First-principles data

With r2SCAN, of the electrons alone, at long wavelengths, we obtain for silver calcium lanthanum sulfide (AgCa₂LaS₄) (Cmmm) a refraction index of 2.370 and a n_max − n_min of 0.048.
With r2SCAN+rVV10, we obtain for cesium lithium zinc bromide (CsLiZn₂Br₆) (I4/mcm) an E_f of -1.22 eV/atom.
With r²SCAN, we obtain for iridium zinc boride (Ir₄ZnB₃) (Pmmm) an E_f of -0.30 eV/atom.
With PBE+D3(BJ), we obtain for TiMoSSe3 (P3m1) (on the lattice of WMoSSe3) a DOS near E_F (about ±0.2 eV) of 0.250 states/eV per atom.
With r2SCAN+U, we obtain for cobalt gold fluoride (CoAuF₆) (I4/m) a density of 4.71 g/cc.
Calculations on Li₂Al₃O₄N (R3̄m) with r²SCAN yield a calculated band gap of 5.49 eV.
With GGA-PBE, we obtain for lead sulfide (P6₃/mmc) a magnetic moment of 0.00 μB/atom.
Calculations on the Ca-Ga-Sn compound CaGaSn (Pnma) with r²SCAN yield a width of the hyperbolic energy window of 0.00 eV, a CIE 1976 a,b chroma of 4, a lightness in CIE L*a*b* colour space of 79, a CIELAB a* of -1, a colour coordinate b* of -4 and a minimum plasma energy over polarizations of 3.00 eV.
With r²SCAN, we obtain for CmW₄C₄ (I4/m) a rigidity modulus of 103.1 GPa and a Young's modulus (Y) of 269 GPa.
Calculations on VBO₄ (I4̄) with r2SCAN+rVV10 yield a calculated band gap of 3.34 eV.
With HSE, we obtain for potassium copper fluoride (KCuF₄) (C2/m) a density of 3.37 g/cc.
With PBEsol+D3(BJ), we obtain for a nanosheet of LiBiCl₂Br₂ (Cmmm) (N = 2 layers) a cleavage energy E_cl of 0.39 J m-2.
With r2SCAN+rVV10, from the Fermi surface, we obtain for Y2C2BrF (C2/m) a ⟨ω_p⟩ of 4.03 eV.
With GGA-PBE, we obtain for L12 ScGa3 (Pm-3m) (remark: doubtful) an avg. Fermi velocity v_F of 6.435 10⁵ m/s.
Measurements on SiAs (C2/m) find a band gap of 1.45 eV (powder, diffuse reflectance). With HSE, we obtain for silicon arsenide (Amm2) a calculated E_g^dir of 1.97 eV.
With r²SCAN, we obtain for TiZr3N4 (I4/mmm) a DOS near E_F (about ±0.2 eV) of 0.371 states/eV per atom.
Calculations on Nb₂CAs MAX phase with rSCAN yield a DOS near E_F (about ±0.2 eV) of 0.340 states/eV per atom.
With HSEsol, we obtain for NaSr₄O₄F (I4/m) a calculated band gap of 5.04 eV.
With HSE, we obtain for the GeSi₂ (100) surface (C2/m) (11.7 Å thick hydrogen-passivated film) a surface electron affinity (EA) of 3.33 eV.
Calculations on scandium carbide (Sc₄C₃) (I4̄3d) with r2SCAN+rVV10 yield an average volume per atom of 13.2 Å^3/atom.
With r2SCAN, of the electrons alone, at long wavelengths, we obtain for thallium aluminum chromium oxide (TlAlCr₂O₈) (C2/m) a refraction index of 1.925 and a n_max − n_min of 0.117.
Calculations on Hg2SeTe (R3m) (at 3 GPa) with Stillinger-Weber (force field) yield a softest optical mode frequency at q = 0 (negative if unstable) of 40.99 cm⁻¹.
Experiment gives SnO2 (phase not stated) a band gap of 3.5 eV (before swift heavy ion irradiation). Calculations on tin dioxide (C2/c) with GW (G0W0@PBE) yield a calculated band gap of 2.55 eV.
With r²SCAN, we obtain for iron aluminum oxide (Fe₃AlO₆) (Pna2₁) an average volume per atom of 10.2 Å^3/atom.
With r²SCAN, we obtain for potassium sodium rhodium hydride (KNaRhH₅) (Amm2) an E_f of -0.33 eV/atom.
Calculations on bismuth manganese selenide (Bi₂Mn₂Se₅) (P3̄m1) with r2SCAN+rVV10 yield a density of 6.85 g/cc, an E_hull (compound itself excluded from the hull) of 27 meV atom⁻¹ and a cohesive energy of the solid of 3.47 eV/atom.
With GGA-PBEsol, we obtain for the Pt-Cd-Sn compound Pt₃Cd₃Sn₂ (Pm) (+3% axial strain along [001] at fixed cross-section) a DOS near E_F (about ±0.2 eV) of 0.342 states/eV per atom, a strain energy of 4.157 meV atom⁻¹ and a uniaxial stress (+ tensile, − compressive) of 2.613 GPa.
With r2SCAN+rVV10, we obtain for sodium manganese selenide (NaMnSe₂) (P3m1) an E_f of -0.81 eV/atom.
With r2SCAN+rVV10, we obtain for K₂PdI₂Br₄ (C2/m) a m*_DOS,e of 0.434 m_e, a smallest principal value of the conduction-band effective mass tensor of 0.048 m_e, an effective electron mass m_n* in the direction of largest mass of 1.817 m_e, an energy separation to the next conduction band at the CBM of 0.97 eV, a hole DOS mass of 2.617 m_e and a hole effective mass in the lightest direction of 0.113 m_e.
With r2SCAN0, we obtain for K2ThF6 (P-62m) an average volume per atom of 15.6 Å^3/atom.
Measurements on CaZn2As2 (P-3m1) find a volume of 21.03 Å³/atom (diffraction). Calculations on calcium zinc arsenide (CaZn₂As₂) (P3̄m1) with r²SCAN yield an average volume per atom of 20.8 Å^3/atom.
Calculations on Fr2ThI4Br2 (I4/mmm) with HSE yield a calculated E_g^dir of 3.89 eV.